DFT results

Formula, Symmetry, System, measured, Theory, Remark, Result
C12H16CaCl2N4O4, "C2/c, #15", -, -, r²SCAN+rVV10, -, electron effective mass 14.00 m0
glassy In23.9Hf7.1Si6.3O62.7, -, -, -, r²SCAN+rVV10, a learned potential made the glass; this method failed its lab check; its conductivities tend to be low, k_AF (T = 300 K) 0.697 W m-1 K-1; thermal diffusivity (300 K) 0.294 mm²/s
alpha-tin(II) sulfide, "Pnma, #62", "nitrogen-on-sulfur substitution (N_S), in the growth that favours it most", -, r²SCAN+rVV10 with HSE06 band edges, -, "defect formation energy ΔH_D,q (q = +1, E_F = E_V) 3.05 eV; defect formation energy ΔH_D,q (q = 0, E_F = E_V) 2.65 eV; defect formation energy ΔH_D,q (q = -1, E_F = E_V) 2.65 eV"
glassy Al19.4Hf9.9Y8.7O62, -, -, -, r²SCAN+rVV10, a learned potential made the glass; this method failed its lab check; its conductivities tend to be low, AF thermal conductivity at 100 K 0.397 W m-1 K-1; AF thermal conductivity at 150 K 0.575 W m-1 K-1; AF thermal conductivity at 200 K 0.711 W m-1 K-1; AF thermal conductivity at 250 K 0.813 W m-1 K-1; AF thermal conductivity at 400 K 0.983 W m-1 K-1; AF thermal conductivity at 500 K 1.04 W m-1 K-1
TmBi2O4Cl, P4/mmm, electrons, -, HSE06 hybrid DFT, -, 600 K Seebeck coefficient when doped to 1e+18 carriers per cubic centimeter -424 μV/K; 600 K Seebeck coefficient when doped to 1e+19 carriers per cubic centimeter -232 μV/K; 600 K Seebeck coefficient when doped to 1e+20 carriers per cubic centimeter -81 μV/K
YF3(101) (Pnma)/Ge(111) (Fd-3m) heterostructure, -, -, -, r²SCAN+rVV10 with HSE06 band edges, -, valence band offset of YF3 with respect to Ge -6.66 eV; conduction band offset of YF3 with respect to Ge 2.98 eV
KPuO4, "C2/c, #15", -, -, r²SCAN+U, -, O 2p orbital occupancy per atom 4.4; VBM-referenced center of mass of the occupied O 2p partial DOS -2.16 eV
La3Ni4Si4, "Immm, #71", compare: mixture, "band gap = 0 eV (a metal, no gap)", RPBE, -, GGA-RPBE energy gap 0.00 eV
HfPdAgAl, "P-42m, #111", -, -, MVS, -, computed E_g 0.00 eV
Sc4CoCu2Ga, "R-3m, #166", -, -, SG4, -, density of states within about 0.2 eV of the Fermi energy 0.642 states/eV per atom
PbSn3Te4, "Cmmm, #65", -, -, HSE06 + spin-orbit coupling, -, relaxation-time-normalized electrical conductivity of the undoped crystal parallel to the c axis at 300 K 0.79 ×10¹⁸ per Ω m s; relaxation-time-normalized electrical conductivity of the undoped crystal parallel to the c axis at 600 K 2.5 ×10¹⁸ per Ω m s; relaxation-time-normalized electrical conductivity of the undoped crystal parallel to the c axis at 900 K 5.6 ×10¹⁸ per Ω m s
lanthanum rhodate, "Pnma, #62", -, "a = 3.94 Å (perovskite type, on the paper's own axes)", BEEF-vdW, -, cell length a 5.870 Å; lattice parameter b 7.971 Å; unit-cell parameter c 5.564 Å
α-Al2O3, R-3c, La on Al's site next to a vacancy of Al, -, HSE06 hybrid DFT, La_Al–v_Al(+2) can rearrange into a lower defect; the host may rearrange around La_Al–v_Al(+2); La_Al–v_Al can rearrange into a lower defect, total magnetic moment in charge state +2 1 μB
WTeSe, "P-6m2, #187", -, -, r²SCAN+rVV10 and r²SCAN, signs depend on the cell's orientation, piezoelectric coefficient d22 0.3 pC/N
Na2PaSb2Se6, "C2/m, #12", -, -, r²SCAN+rVV10, -, absolute difference between majority- and minority-spin VBM energies 1.00 eV; absolute difference between majority- and minority-spin CBM energies 0.01 eV
BeCN2, "I-4m2, #119", -, -, DFT-LDA, -, ΔH_f -0.64 eV per atom
Mg5CdS6, C2/m, -, -, r2SCAN meta-GGA, -, convex hull distance ΔE_hull 26 meV per atom; cohesive energy of the solid 3.79 eV per atom; volumetric mass density 3.26 g/cm³
Cs2HgTe2, "I4/mmm, #139", -, -, r²SCAN+D3(BJ), -, E_onset (α = 10 μm⁻¹) 3.098 eV; R(589 nm) 14.93 %; RI at 589 nm 2.259; Im(ñ) at 589 nm 0.003; RI at 193 nm 1.716; Im(ñ) at 193 nm 1.379
K2MnS2, "Ibam, #72", -, -, r²SCAN+rVV10, -, bulk modulus 30 GPa
tungstenite (tungsten disulphide), "P6_3/mmc, #194", ruthenium-on-tungsten substitution (Ru_W), -, r²SCAN+rVV10 with HSE06 band edges, -, "zero-phonon line (ZPL) for electron capture at q = +1 1.09 eV; relaxation energy E_rel (electron capture, initial charge +1) 0.16 eV; ⟨ħω⟩ (e⁻ capture, initial q = +1) 21 meV; lower bound on the Huang–Rhys factor S for electron capture in charge state +1 7.8; classical electron capture barrier for charge state +1 1.31 eV; luminescence band maximum for radiative capture of an electron by the defect with charge +1 0.93 eV"
BaSrBiSbO6, "F-43m, #216", -, -, r2SCAN meta-GGA, -, average volume per atom 15.5 Å^3/atom
TlZnInCl6, "P312, #149", -, -, r²SCAN+rVV10, -, electric field gradient V_zz at Tl -5.84 ×10²¹ V/m²; thallium electric field gradient (EFG) asymmetry parameter 0.00; electric field gradient V_zz at Zn -0.043 ×10²¹ V/m²; zinc electric field gradient (EFG) asymmetry parameter 0.00; magnitude of e²qQ/h at the Zn site 0.127 MHz; highest-frequency Zn NQR line 0.038 MHz
SrSe2O5, P-1, electrons, -, r²SCAN + spin-orbit coupling, -, 900 K Seebeck coefficient when doped to 1e+18 carriers per cubic centimeter -754 μV/K; 900 K Seebeck coefficient when doped to 1e+19 carriers per cubic centimeter -556 μV/K; 900 K Seebeck coefficient when doped to 1e+20 carriers per cubic centimeter -357 μV/K; 900 K Seebeck coefficient when doped to 1e+21 carriers per cubic centimeter -158 μV/K
CdZn4Se2Te3, "R3m, #160", on the lattice of CdZn4S2Te3, -, r2SCAN meta-GGA, -, frequency of the lowest Γ-point optical mode (negative values denote imaginary frequencies) 25.01 cm^-1